DFT results

At the r²SCAN shifted to the HSE06 gap + spin-orbit coupling level, Bi3ScS6 (R-3) shows a theoretical onset above band gap of 0.07 eV, an onset of direct absorption at 10 per μm of 2.17 eV, a direct absorption at 589 nm of 7.0 per μm and an efficiency of an ideal solar cell 0.5 μm thick by direct absorption of 24.1 %.
At the r²SCAN-L level, Bi$_{2}$Hg$_{3}$S$_{2}$Cl$_{8}$ (C2/m, monoclinic) shows a lattice constant a of 13.127 Å, a lattice constant b of 7.502 Å, a lattice constant c of 9.381 Å and a cell angle β of 117.24 degrees. In the lab, it shows a = 12.938, b = 7.383, c = 9.261 Å (on the paper's own axes).
According to r²SCAN with HSE06's shift, Hf$_{0.57}$Ti$_{0.23}$Y$_{0.2}$O$_{1.9}$ glass (remark: a learned potential made the glass) has a theoretical Tauc gap of 4.378 eV and a refractive index at 633 nm of 2.141.
At the r2SCAN meta-GGA level, K5ClF4 (R-3m) shows an electron effective mass of 0.57 m_e.
At the r²SCAN+rVV10 with HSE06 band edges level, Ir(001) on CaTiO3(001) (orthorhombic perovskite structure) shows an electron barrier of 0.63 eV.
According to r²SCAN+rVV10, AgPb(BF$_{4}$)F$_{2}$ (P1, triclinic) has an energy above hull of 60 meV/atom, a cohesive energy of 4.48 eV/atom, a density of 5.48 g/cm³ and a formation energy with spin-orbit coupling of -2.454 eV/atom.
According to r2SCAN meta-GGA, Hf2MoZn (P4/mmm) has a field gradient Vzz (Hf) of 14.1 ×10²¹ V/m², a field gradient's asymmetry (Hf) of 0.15, a quadrupole coupling size (Hf) of 1147 MHz, a highest NQR line (Hf) of 245 MHz, a field gradient Vzz (Mo) of -8.23 ×10²¹ V/m² and a field gradient's asymmetry (Mo) of 0.00.
According to r²SCAN+rVV10, CrTa$_{2}$S$_{6}$ (C2/m, monoclinic) has a formation energy of -1.03 eV/atom.
According to r2SCAN meta-GGA, Cu8Al (I4/mmm) has an interband ε2 (3 eV) of 6.1 and an interband ε2 (5 eV) of 6.4.
According to r2SCAN meta-GGA, Ti$_{3}$IrO (Cmcm, orthorhombic) has a resistivity times mean free path along worst axis of 18.0 ×10⁻¹⁶ Ω m².
At the PET-OMat-S (machine-learned potential) level, Li$_{2}$CoSnS$_{4}$ (I$\bar{4}$2m, tetragonal) shows a bulk modulus of 46 GPa.
At the GGA-PBEsol level, Cu$_{37}$Ga$_{9}$Si$_{6}$ (R3m, rhombohedral) shows a density of 8.34 g/cm³, an energy above competing phases of 21 meV/atom and a states at Fermi level of 0.16 per eV per atom.